Simulation summary

* MgZnS2 [P-4m2], Sb substituting for Zn, 1 in 8: DFT-r2SCAN net spin magnetic moment per cell 1 μ_B, max. atomic spin moment ms 0.306 μ_B
* PuO6S [P2_1/c]: DFT-r2SCAN net spin moment 0.25 μB per atom
* TiNbS4 [P2/m]: r2SCAN+rVV10 Ti 3d projected DOS at the Fermi level (states/eV per Ti atom) 0.66, Nb 4d projected DOS at the Fermi level (states/eV per Nb atom) 0.93, S 3p projected DOS at the Fermi level (states/eV per S atom) 0.14
* LaK3Sb2O6 [P-3m1]: DFT-r2SCAN energy above the convex hull 0.0 meV per atom, cohesive energy 4.53 eV/atom, D_calc 4.12 g/cm3, SOC-corrected formation energy -2.140 eV/atom
* TiAl2Cl8 [P2_1/c]: r2SCAN+U+rVV10 avg. Bader charge (Al) 2.45 e, avg. Bader charge (Ti) 1.55 e, avg. Bader charge (Cl) -0.81 e
* Ga6Fe6Hf [Immm], u: 5.6, double counting: fixed, bands: pbesol, kelvin: 600: PBEsol+DMFT at 600 K with U = 5.6 eV and a fixed double counting percentage of magnetic-ion-derived states at the poorer edge of the DMFT gap Eg, reported as 0 if Eg is zero or set by a wide band 0.00 %
* amorphous SiO2, Tl on Si's site: DFT-HSE06 (remark: this method missed its lab check; a learned potential made the glass; HSE06 spreads holes too much in silica; often inside a band) std. dev. over sites, vertical level vs. VBM, -1 → -2 0.33 eV
* CeIr2 [Fd-3m]: AM05 net spin moment 0.00 μB per atom
* RhPdTi2La [I4mm]: MACE-MPA-0 (machine-learned potential) lowest optical phonon frequency at Γ (imaginary shown as negative) 80.93 cm⁻¹
* Mn2Sr2BaSi4O14 [C2]: DFT-HSE06 high-frequency dielectric constant 3.17, refraction index 1.78, birefringence Δn 0.091, sub-gap reflectivity R 0.079, αel 29.5 Å³ per formula unit; vs experiment: refractive index 1.814 (taikanite, at 589 nm, greatest principal value)
* Sr3As4 [Fdd2]: r2SCAN+rVV10 net spin moment 0.00 μB per atom
* Ce3Pd5Si [Imma]: DFT-r2SCAN volume 20.3 Å³ per atom; vs experiment: volume 20.23 Å³/atom (diffraction)